Calculated properties

According to PBEsol, HfTi2N3 (I4/mmm) has a resistivity ρ at 300 K of 24 uOhm cm.

At the PBEsol level, hexagonal ReB2 (under 12 GPa pressure) shows a resistivity ρ at 300 K of 5 uOhm cm.

At the r2SCAN level, Lu2PI2 (P-3m1) shows a resistivity ρ at 300 K of 34 uOhm cm.

Measurements on Ag2F (P-3m1) find a resistivity of 90.9 μΩ cm (in the basal plane, 295 K, conductivity, along metallic layers). According to r2SCAN, silver subfluoride (Ag2F) (P-3m1) has a resistivity ρ at 300 K of 15 uOhm cm.

According to PBEsol, MoTaW2 (P4/mmm) (lattice parameters set to TiTaW2 values) has a resistivity ρ at 300 K of 4 uOhm cm.

At the PBEsol level, ScWTcOs (F-43m) shows a resistivity ρ at 300 K of 8 uOhm cm.

According to PBEsol, Zr2RuC (P6_3/mmc) has a resistivity ρ at 300 K of 63 uOhm cm.

According to r2SCAN, Li4Pt3AuH4 (P4/mmm) has a resistivity ρ at 300 K of 4 uOhm cm.

As measured, Ag (Fm-3m) has a resistivity of 1.59 μΩ cm (cubic, 293 K). At the r2SCAN level, Ag shows a resistivity ρ at 300 K of 2 uOhm cm.

In the lab, unstrained Ni3Sn2S2 (R-3m) shows a resistivity of 40 μΩ cm (polycrystal, 98% dense, 300 K, Linseis LSR3-800). According to PBEsol, shandite-type Ni3Sn2S2 (R-3m) (+2.4% uniaxial strain along [0001], other dimensions held) has a resistivity ρ at 300 K of 54 uOhm cm.

According to r2SCAN, Ti3Tc3BP2 (P-62m) has a resistivity ρ at 300 K of 42 uOhm cm.

At the PBEsol level, L12 MgAg3 (-2.4% (001) biaxial strain) (remark: doubtful: the k-mesh, or the interpolation on it, may be too coarse) shows a resistivity ρ at 300 K of 3 uOhm cm.

According to PBEsol, Zr2HfC3 (P-3m1) has a resistivity ρ at 300 K of 16 uOhm cm.

Experimentally, CuAl (C2/m) has a resistivity of 11.4 μΩ cm. According to PBEsol, CuAl (Pmmn) has a resistivity ρ at 300 K of 6 uOhm cm.

In the lab, Pt (Fm-3m) shows a resistivity of 9.8 μΩ cm (annealed). At the r2SCAN level, Pt shows a resistivity ρ at 300 K of 10 uOhm cm.

At the PBEsol level, WMoC (P3m1) shows a resistivity ρ at 300 K of 12 uOhm cm.